compound	symmetry	system	functional	remark	calculated bandgap [eV]	observed
orthorhombic KH3Se2O6	Pbcn	-	PBE0	-	7.24	optical gap 4.88 eV (single crystal, 293 K, optical absorption edge)
rhombohedral Al3Pd4Ge	R3	-	DFT (r2SCAN)	-	0.00	-
Chevrel-phase Mo3CuS4	P-1	-	DFT (r2SCAN)	-	0.00	-
orthorhombic VLiCs2S4	Fddd	-	hybrid DFT (HSE06)	-	2.62	-
CsSrPuCl6	P-31c	-	hybrid DFT (HSE06)	-	3.72	-
tetragonal TaPO5	P4/nmm	at a pressure of 5 GPa	HSE12s	-	5.62	-
monoclinic NiSeBr	C2/m	in the PdSeBr lattice	hybrid DFT (HSE06)	-	1.58	-
orthorhombic VIn2Br5	Fmm2	-	r2SCAN+U+rVV10	-	1.20	-
tetragonal BiAl3Te2	I4/mmm	-	AM05	-	0.00	-
monoclinic NbCrSr2O6	C2/m	-	hybrid DFT (HSE06)	not the ground state	3.30	NbCrSr2O6 (Fm-3m): band gap 2.36 eV (diffuse reflectance)
tetragonal AlYO2S	P4mm	-	WC	-	3.34	-
orthorhombic Sn4SiGe5	Imm2	(010) in-plane biaxial strain of -3%, no out-of-plane cell relaxation	DFT (LDA)	-	0.00	-